Calculated properties

Formula & Space group & Case & Functional & Remark & Mean electron effective mass [m_e] & observed \\
\hline
RhNaRb$_2$F$_6$ & Fm$\bar{3}$m, No. 225 & on the lattice of K2NaRhF6 & DFT (r2SCAN) & - & 2.05 & - \\
NaAgO & I4/mmm & - & DFT (r2SCAN) & - & 0.61 & - \\
Si$_{2}$P$_{2}$O & Cmc2$_{1}$, #36 & - & DFT-PBEsol & - & 0.41 & - \\
GaGeSe & P$\bar{3}$m1, #164 & - & r²SCAN+rVV10 & - & 0.12 & - \\
SrMg$_{5}$Sb$_{4}$ & P$\bar{3}$m1, #164 & - & r²SCAN+rVV10 & - & 0.33 & - \\
HfSiC$_{2}$ & R3m, #160 & - & DFT (r2SCAN) & doubtful & 0.69 & - \\
2H-copper gallium oxide & - & - & DFT-PBEsol & - & 0.48 & - \\
KCaZrBiO$_{6}$ & F$\bar{4}$3m, #216 & - & DFT (r2SCAN) & - & 0.35 & - \\
B1 sodium chloride & - & - & DFT (r2SCAN) & - & 0.41 & - \\
CdPSe$_{3}$ & R$\bar{3}$, #148 & nanosheet, 1-layer slab & LAK & - & 0.21 & - \\
3R-molybdenum ditelluride & - & - & r²SCAN+D4 & - & 0.71 & - \\
NaNGeO & R3m & - & LAK & - & 0.35 & - \\
CaZn$_{2}$P$_{2}$ & P$\bar{3}$m1, #164 & - & RPBE+D3 & - & 0.34 & - \\
sodium selenide (Na$_{2}$Se) & Fm$\bar{3}$m, #225 & constrained to the Na$_{2}$S lattice & PBE+D3(BJ) & - & 0.24 & - \\
B$_{4}$P$_{3}$N & P$\bar{4}$3m, #215 & - & DFT-PBEsol & - & 0.44 & - \\
bismuth oxyselenide (Bi$_{2}$O$_{2}$Se) & I4/mmm, #139 & biaxially strained by +0.75% in the (001) plane & DFT-PBE & - & 0.16 & unstrained Bi2O2Se (body-centred tetragonal, I4/mmm): electron mass 0.14 m_e (single crystal, in the basal plane, 10 K, ARPES) \\